First-principles data

LiNbO3-type lithium tantalate
functional: HSE06 hybrid DFT
theoretical band-gap energy: 5.40 eV
experiment: band gap = 4.71 eV (UV absorption edge)

monoclinic C16H6S6 (space group C2/c), under 2 GPa pressure
functional: rVV10
volume per atom: 11.5 Å^3/atom
experiment: C16H6S6 (C2/c) at ambient pressure: volume = 12.73 Å³/atom (160 K, diffraction)